Computed values

monoclinic Y6SiC2I6 (No. 12) / HSE12 / theoretical band gap Eg: 1.22 eV
tetragonal GaIn8Mg2 (No. 123) / r2SCAN meta-GGA / imaginary part of the dielectric constant due to interband transitions at 3 eV: 5.3 / imaginary part of the dielectric constant due to interband transitions at 5 eV: 1.1
monoclinic Bi2In (No. 11) / r2SCAN+rVV10 / crystallographic density Dx: 9.26 g/cc
K2BrI (R-3m) / BEEF-vdW / wavenumber of the lowest-lying optical phonon at the Brillouin zone centre (negative if imaginary): 57.66 cm⁻¹
monoclinic VSbTe4 (No. 12) / r2SCAN+rVV10 / Sb quadrupolar coupling constant CQ (absolute value): 55.9 MHz / highest Sb NQR frequency: 15.8 MHz
trigonal CrMnTlCl6 (No. 149) / r2SCAN + spin-orbit coupling / spin contribution to the magnetization: 0.38 T
orthorhombic TaCs3Te4(021) slab (No. 62) / r2SCAN+rVV10 / surface energy per unit area: 0.26 J m-2
monoclinic TbPm2K3Te6 (No. 12) / r2SCAN+rVV10 (remark: 4f levels left out) / hull distance: 1 meV per atom / crystallographic density Dx: 5.12 g/cc / SOC-corrected formation energy: -1.656 eV/atom
orthorhombic Ti36Si18C18Cl (No. 38), nonmagnetic calculation / r2SCAN meta-GGA / theoretical band gap Eg: 0.00 eV
hexagonal BaZnBO3F (No. 174), XPS Ba 3d signal, reference: barium, in space group 229 / r2SCAN meta-GGA / binding energy relative to the valence band maximum: 778.69 eV / core-level binding energy shift: -1.81 eV / initial-state component of the XPS chemical shift: -4.21 eV / core-hole screening contribution to the binding energy shift: 2.40 eV
monoclinic SrN3F (No. 11) / r2SCAN meta-GGA / N–N nearest-neighbor distance: 1.16 Å / nearest-neighbour Sr–F distance: 2.45 Å
orthorhombic CrB / r2SCANh / a-axis lattice constant: 2.897 Å / b lattice parameter: 7.839 Å / c-axis lattice parameter: 2.925 Å; vs lab value: a = 2.967, b = 7.853, c = 2.927 Å (polycrystal, X-ray diffraction, on the paper's own axes)
Ni2Ge(BO3)2 (R-3), (01-15) surface, ending in O over NiBO2 / r2SCAN+U+rVV10 / theoretical surface band gap: 1.88 eV
trigonal RhMnAsO6 (No. 163) / r2SCAN+U / mean Bader charge on manganese atoms: 1.82 e / mean Bader charge on rhodium atoms: 1.70 e / mean Bader charge on arsenic atoms: 2.84 e / mean Bader charge on oxygen atoms: -1.06 e
Si, (In_Si–C_i) defect complex / HSE06 hybrid DFT / pairing energy (In_Si[−] + C_i[+] -> (In_Si–C_i)[0], > 0 is attractive): 1.15 eV / pairing energy (In_Si[−] + C_i[0] -> (In_Si–C_i)[−], > 0 is attractive): 0.82 eV
monoclinic HgB2F6 (No. 15) / r2SCAN+rVV10 / theoretical minimum vertical band gap in the presence of SOC: 3.41 eV
SrCaSe2 (P63/mmc) / r2SCAN+rVV10 / principal EFG component Vzz at the Sr site: -3.68 ×10²¹ V/m² / asymmetry parameter η of the Sr EFG tensor: 0.00 / Sr quadrupolar coupling constant CQ (absolute value): 27.2 MHz / highest Sr NQR frequency: 4.53 MHz / principal EFG component Vzz at the Ca site: 0.182 ×10²¹ V/m² / asymmetry parameter η of the Ca EFG tensor: 0.00
tetragonal In5ScCa4 (No. 123) / r2SCAN meta-GGA / unscreened Drude plasma energy: 4.85 eV / lowest unscreened intraband plasma energy over electric-field directions: 4.03 eV / lowest plasmon energy ħω_pl: 11.52 eV / −Re(ε)/Im(ε) at a wavelength of 633 nm: 0.36 / αs (opaque sample): 37 % / visible light transmittance of a 10 nm film: 29 %
orthorhombic Ga2CdRh2La3 (No. 38) / DFT-LDA / electronic DOS in a window of about ±0.2 eV centered on the Fermi energy: 0.785 states/eV per atom / Hill-averaged shear modulus GH: 19.64 GPa / Hill-averaged Young's modulus: 54.40 GPa / Voigt-Reuss-Hill Poisson ratio ν_VRH: 0.385 / polycrystalline P-wave velocity: 3.592 km s⁻¹ / aggregate shear-wave velocity VS: 1.555 km s⁻¹
TmCoSi (Pnma) / r2SCAN meta-GGA / elongation of the equilibrium crystal shape: 1.25 / flatness of the equilibrium crystal habit: 1.023 / Wulff area ratio A_{hkl}/A_total for the dominant form: 41 % / mean specific surface energy of the Wulff polyhedron: 1.57 J m-2 / formation energy ΔEf for a 5 nm crystallite: -0.527 eV/atom / particle sphericity from the Wulff construction: 0.93
LaTa4O12 (Im-3m) / r2SCAN meta-GGA / αs (opaque sample): 86 % / visible light transmittance of a 10 nm film: 94 % / absorptive part ε2 of the interband dielectric function averaged from 800 to 2500 nm: 2.1
In (101)/W2C (101) / r2SCAN+rVV10 / work of interfacial separation per unit area: 2.45 J m-2 / effective work of adhesion min(W_sep, 2γ_metal): 1.03 J m-2 / wetting angle: 0 deg / film–substrate separation: 2.00 Å
monoclinic Mo3Nb4Ti4 (No. 12) / r2SCAN meta-GGA / g(EF): 1.16 per eV per atom
Gd2Zr2O5Se2 (I4/mmm) / r2SCAN meta-GGA / hull distance: 25 meV per atom / atomisation energy per atom: 6.78 eV/atom / crystallographic density Dx: 6.27 g/cc
rhombohedral Al2In3P2As3 (No. 160), biaxially strained by -0.5% in the (0001) plane / GFN1-xTB (tight binding) / E_strained − E_unstrained: 0.405 meV per atom / ⟨σ∥⟩ (tension positive): -0.527 GPa
Hg3GeO4 (P1) / r2SCANh / theoretical band gap Eg: 2.70 eV
Ca2Ni16In (R3m) / r2SCAN meta-GGA / principal EFG component Vzz at the In site: 4.79 ×10²¹ V/m² / asymmetry parameter η of the In EFG tensor: 0.00 / In quadrupolar coupling constant CQ (absolute value): 89.4 MHz / highest In NQR frequency: 14.9 MHz
monoclinic TiBaAs2O8 (No. 12) / HSE06+BSE / median optical transition energy: 8.067 eV
orthorhombic W2O5(110) slab (No. 65) / r2SCAN meta-GGA / work function φ: 4.32 eV
trigonal In3AuCo (No. 156), pressure: 6 GPa / optB86b-vdW / V/N: 18.7 Å³ per atom
monoclinic Lu2YbPo4 (No. 10) / r2SCAN+rVV10 / Yb 5d PDOS at EF (states/eV/Yb atom): 0.004 / Yb 4f PDOS at EF (states/eV/Yb atom): 1.19 / Lu 5d PDOS at EF (states/eV/Lu atom): 0.007 / Lu 4f PDOS at EF (states/eV/Lu atom): 0.00 / Po 6p PDOS at EF (states/eV/Po atom): 0.005
orthorhombic Cu2SiSe3 (No. 36), conduction electrons / r2SCAN + spin-orbit coupling (remark: The undoped crystal's own electrons and holes change the coefficient by 10 μV/K or more up to 10¹⁸ per cm³ at 900 K, and the second set's often at heavier doping and lower temperature too. Those values hang on the gap, and on giving electrons and holes the same relaxation time. r2SCAN usually makes a gap too narrow. HSE06 gives these bands a gap of 1.68 eV) / Seebeck coefficient at 600 K and a carrier concentration of 1e+18 cm⁻³: -496 μV/K / Seebeck coefficient at 600 K and a carrier concentration of 1e+19 cm⁻³: -318 μV/K / Seebeck coefficient at 600 K and a carrier concentration of 1e+20 cm⁻³: -191 μV/K / Seebeck coefficient at 600 K and a carrier concentration of 1e+21 cm⁻³: -74 μV/K